Calculated properties

With r²SCAN, we obtain for CaNi5P3 in Cmcm an imaginary part of the interband dielectric function at 0.5 eV of 63, an imaginary part of the interband dielectric function at 0.75 eV of 37, an imaginary part of the interband dielectric function at 1 eV of 31, an imaginary part of the interband dielectric function at 1.25 eV of 28, an imaginary part of the interband dielectric function at 1.5 eV of 24 and an imaginary part of the interband dielectric function at 2 eV of 17.
Calculations on Ra₄S₃O in C2/m, #12 with GGA-PBEsol (remark: without LO-TO splitting) yield a highest optical phonon frequency at Γ of 266 cm-1.
Calculations on the 193Ir Mössbauer effect in CuIrS₂ in P2/m, #10 with r²SCAN yield a mean isomer shift δ with respect to metallic iridium of -0.69 mm/s.
With HSE, we obtain for Cd₄SeTe₃ in P3m1, #156 a calculated band-gap energy of 1.2 eV.
With r2SCAN+rVV10, we obtain for Sr6Si2ON in Fm-3m a shortest Sr–N bond length of 2.52 angstrom, a shortest Sr–O bond length of 2.55 angstrom and a shortest Sr–Si bond length of 3.58 angstrom.
Calculations on Sm₁₀Au₃As₈O₁₀ in I4/m, #87 with r²SCAN yield a D(EF) of 0.050 per eV per atom.
With r2SCAN+rVV10, we obtain for amorphous Ta95Ge5 oxide (remark: a learned potential made the glass) an amorphous limit of thermal conductivity (Cahill–Pohl) at 300 K of 0.74 W/(m·K), a Cahill-Pohl minimum thermal conductivity at high temperature of 0.79 W/(m·K), a longitudinal speed of sound of 3.86 km/s and a transverse speed of sound of 2.25 km/s.
With r²SCAN, we obtain for BaMgP₂O₇ (barium magnesium diphosphate) in P2₁/c, #14 a shear modulus of elasticity of 34.6 GPa, an E of 87.9 GPa, a Poisson's ratio ν of 0.27, a crystal density of 3.73 g cm⁻³, a B of 58.8 GPa and a universal anisotropy of 1.3.
Calculations on a film of Zn(0001) on BaF₂(110) (fluorite structure) with r2SCAN+rVV10 with HSE06 band edges yield an Ec − EF at the interface of 3.26 eV.
With HSE, we obtain for Li₂CdO₂ in P3̄m1, #164 a calculated band-gap energy of 3.6 eV.
With r²SCAN, we obtain for LaSc₂Ga₆ in P6/mmm, #191 an unscreened plasma frequency of 3.98 eV, a √⟨v_F²⟩ of 5.36 ×10⁵ m/s, a product of resistivity and mean free path of 17.5 ×10⁻¹⁶ Ω m², a plasma frequency along the direction where it is lowest of 3.56 eV, a highest plasma frequency ωp in any direction of 4.18 eV and a resistivity × MFP along the best axis of 16.6 ×10⁻¹⁶ Ω m².
Calculations on Pu₂ICl₃ in C2/m, #12 with r2SCAN+U yield a convex hull distance ΔE_hull of 32 meV atom⁻¹ and a crystal density of 5.13 g cm⁻³.
Calculations on CoAuSn₆ in R3̄, #148 with HISS yield a DOS within ~0.4 eV of EF of 0.329 states/eV per atom.
Calculations on Ac2Pt3GaSi4 in P-4m2 with r²SCAN yield an average volume per atom of 19 Å3/atom.
With r²SCAN, we obtain for KNa₂CuO₂ in I4mm, #107 a band gap pressure coefficient of 64.3 meV/GPa, a calculated change in band gap per unit volumetric strain of -2.81 eV, a calculated logarithmic volume derivative of the minimum direct bandgap of -3.31 eV and a B of 43.7 GPa.
Calculations on ScAlN₂ in Pmmm, #47 with GGA-PBEsol yield an average volume per atom of 10 Å3/atom.
Calculations on LiScSeS in R3m with r²SCAN yield a mh* (ab plane) of 0.44 mₑ and a hole effective mass along the c axis of 3.9 mₑ.
With r2SCAN+rVV10, we obtain for a (112̄0) slab of CrN₂ (chromium dinitride) in P6̄m2, #187 (9.4 Å film) (remark: doubtful) an E_vac − EF of 3.4 eV.
With r²SCAN, we obtain for LaFeO₃ (lanthanum orthoferrite) in Cmcm, #63 a net magnetic moment μ of 0.3 μB/atom. Experimentally, LaFeO3 (orthorhombic perovskite, Pnma) has a saturation moment per atom of 0.0088 μB (single crystal, in a saturating field, weak ferromagnetic moment of canted antiferromagnet, bulk).
With r2SCAN+rVV10, we obtain for Cs₂CaPuBr₆ in Fm3̄m, #225 a shortest Ca–Br bond length of 2.82 angstrom, a shortest Pu–Br bond length of 2.94 angstrom and a shortest Cs–Br bond length of 4.08 angstrom.
With r2SCAN+rVV10, we obtain for melt-quenched amorphous germanium-tellurium-selenium (40 at.% Ge, 45 at.% Te and 15 at.% Se) (remark: a learned potential made the glass) an isochoric specific heat capacity from harmonic phonons at 500 K of 0.250 J g⁻¹ K⁻¹ and an isochoric specific heat capacity from harmonic phonons at 600 K of 0.251 J g⁻¹ K⁻¹.
Calculations on an O_{As} center in monoclinic zinc diarsenide (site 4e at 0.07 0.74 0.89) with HSE yield a transition level ε(0/+) measured from the VBM of 0.21 eV, a transition level ε(0/+) measured down from the CBM of 0.70 eV, a transition level ε(−/0) measured from the VBM of 0.40 eV and a transition level ε(−/0) measured down from the CBM of 0.51 eV.
With r²SCAN, we obtain for Co3Ba on amorphous ZrO2 (remark: a learned potential made the glass; this method failed a lab check: effective work function on HfO₂) an effective work function of 3.580 eV.
Calculations on NbV3C2 in Imma with r²SCAN yield an unscreened free-electron (Drude) plasma energy of 3.81 eV, a smallest eigenvalue of the unscreened plasma frequency tensor of 3.65 eV, an energy of the lowest-lying plasmon of 21.97 eV, a solar absorptance of an opaque sample of 43 %, a daylight transmittance of a 10 nm film of 21 % and a width of the hyperbolic region of 0.00 eV.
With r²SCAN, we obtain for LaRuGa2 in P21/m an imaginary part of the interband dielectric function at 0.5 eV of 27, an imaginary part of the interband dielectric function at 0.75 eV of 40, an imaginary part of the interband dielectric function at 1 eV of 36, an imaginary part of the interband dielectric function at 1.25 eV of 29, an imaginary part of the interband dielectric function at 1.5 eV of 27 and an imaginary part of the interband dielectric function at 2 eV of 26.
Calculations on ScNb₂C₃ in Pnma, #62 with r²SCAN yield a color coordinate L* of 70, an a* (CIELAB colour) of -1, a yellowness (b*) of -2 and a chroma C* of 2.
Calculations on 2H-tungsten(IV) selenide with r2SCAN-L yield a formation energy from the elements of -0.6 eV per atom. When it is measured, the formation enthalpy is -185.3 kJ/mol (298 K).
Calculations on Hf2Pd2AlSb in I-42d with r²SCAN (remark: signs depend on the cell's orientation) yield a piezoelectric strain tensor component d14 of -4.2 pC/N and a piezoelectric strain tensor component d36 of -3.6 pC/N.
Calculations on In₂Ga₂SbAs₃ in P4mm, #99 with HSE yield a DOS within ~0.4 eV of EF of 0.290 states/eV per atom.
Calculations on LaZn2Ge2 in P-3m1 with HSE yield a calculated band-gap energy of 0.0 eV.
Calculations on KRh₂P₂ in I4/mmm, #139 with GGA-PBEsol yield a formation energy from the elements of -0.8 eV per atom.
With r2SCAN+rVV10, we obtain for ZrO₂(NO₂) in Pmmn, #59 a highest magnetic moment on any atom of 0.17 μB, a Js of 0.00 T and an energy advantage of parallel spin alignment over the best alternative arrangement of -2 meV per magnetic atom.